{"compound": "Pb3Al2F12", "space_group": "P21/c", "method": "r²SCAN", "mean Bader atomic volume of lead [Å³]": 20.8, "mean Bader atomic volume of aluminum [Å³]": 3.0, "mean Bader atomic volume of fluorine [Å³]": 13.3}
{"compound": "Ca2TiWO6", "space_group": "P-1", "method": "r2SCAN+U", "electron effective mass at 21° from [1−10] [m_e]": 0.51, "electron effective mass at 21° from [110] [m_e]": 0.55, "out-of-plane (⊥ ab) electron effective mass m* [m_e]": 5.2}
{"compound": "NiZn2In", "space_group": "P63/mmc", "method": "PBEsol", "V/N [Å³ per atom]": 15.3}
{"compound": "(NO2)BF4", "space_group": "P2_1/c", "method": "r2SCAN+rVV10 shifted to the HSE06 gap", "refractive index n (λ → ∞)": 1.46, "high-frequency dielectric constant": 2.14, "refractive index at 589 nm": 1.47, "birefringence Δn at long wavelengths": 0.281, "optical anisotropy Δn (589 nm)": 0.293, "V-number": 60}
{"compound": "Th2Ga2Te", "space_group": "R-3m", "method": "r2SCAN+rVV10", "ρλ figure of merit along the worst transport axis [×10⁻¹⁶ Ω m²]": 43.6}
{"compound": "RuO3", "space_group": "R-3c", "method": "a learned potential, on a structure that the potential relaxed and DFT didn't", "volume after relaxation with a machine-learning interatomic potential instead of DFT [Å³ per atom]": 10.40, "MLFF formation energy E_form of the MLFF-optimised structure without DFT re-optimisation [eV per atom]": -0.613, "energy relative to competing phases from a machine-learning potential, on a geometry optimized with the potential but not with DFT [meV/atom]": 212}
{"compound": "ZnTi2(PO4)3", "space_group": "R-3c", "method": "r2SCAN+U", "m*_DOS (electrons) [m_e]": 12, "effective density of states at the conduction band edge at 300 K [cm^-3]": 1e+21, "energy of the next same-spin conduction band above the lowest conduction band [eV]": 0.00, "separation between Ec↑ and Ec↓ [eV]": 1.21, "effective mass of holes [m_e]": 6.3, "density of states effective mass of holes [m_e]": 5.3}
{"compound": "BaScV2O8", "space_group": "P-3m1", "method": "r²SCAN", "unscreened Drude plasma energy [eV]": 1.10, "smallest principal Drude plasma energy ħω_p [eV]": 0.81, "lowest plasmon energy ħω_pl [eV]": 0.96, "spectral width of the transmission window above the plasmon [eV]": 3.22, "percentage of solar radiation absorbed by an opaque slab [%]": 86, "visible light transmittance of a 10 nm film [%]": 95}
{"compound": "Ba2InNbO6", "space_group": "Fm-3m", "system": "O vacancy", "method": "HSE06", "remark": "further charges may be stable", "(2+/0) CTL above the VBM [eV]": 3.06, "(2+/0) CTL below the CBM [eV]": 2.06, "(0/-) CTL above the VBM [eV]": 4.30, "(0/-) CTL below the CBM [eV]": 0.82, "(-/2-) CTL above the VBM [eV]": 4.71, "(-/2-) CTL below the CBM [eV]": 0.41}
{"compound": "C8H12O4", "space_group": "P-1", "method": "vdW-DF-cx", "remark": "doubtful", "mh* (harmonic average over directions) [m_e]": 2.523}
{"compound": "Ni7Ag", "space_group": "Fm-3m", "method": "PBEsol+DMFT", "maximum PM-phase persistent d-shell moment [μB]": 0.372, "instantaneous d-shell moment (maximum over sites) [μB]": 1.037, "m*/m_band": 2.562}
{"compound": "Na3Gd(BO3)2", "space_group": "P2_1/c", "method": "r²SCAN", "constant-volume specific heat (Cv, 298 K) [J/(g K)]": 0.616}
{"compound": "lutetium thiophosphate (LuPS4)", "space_group": "P-1", "method": "r2SCAN+rVV10", "V/N [Å³ per atom]": 22.9, "expt.": "LuPS4 (P21/c): volume 22.95 Å³/atom (diffraction)"}
{"compound": "NaGeAsO5", "space_group": "C2/c", "method": "r2SCAN shifted to the HSE06 gap", "refractive index n (λ → ∞)": 1.82, "high-frequency dielectric constant": 3.32, "refractive index at 589 nm": 1.85, "birefringence Δn at long wavelengths": 0.032, "optical anisotropy Δn (589 nm)": 0.035, "V-number": 39}
{"compound": "CeCu5Sn", "space_group": "Pnma", "method": "r²SCAN", "density of states at the Fermi energy [per eV per atom]": 0.39}
{"compound": "LaTixGa1−xO3 (x = 0.75)", "space_group": "Pnma", "system": "random mixed crystal", "method": "r2SCAN+U", "formation energy [eV per atom]": -3.44}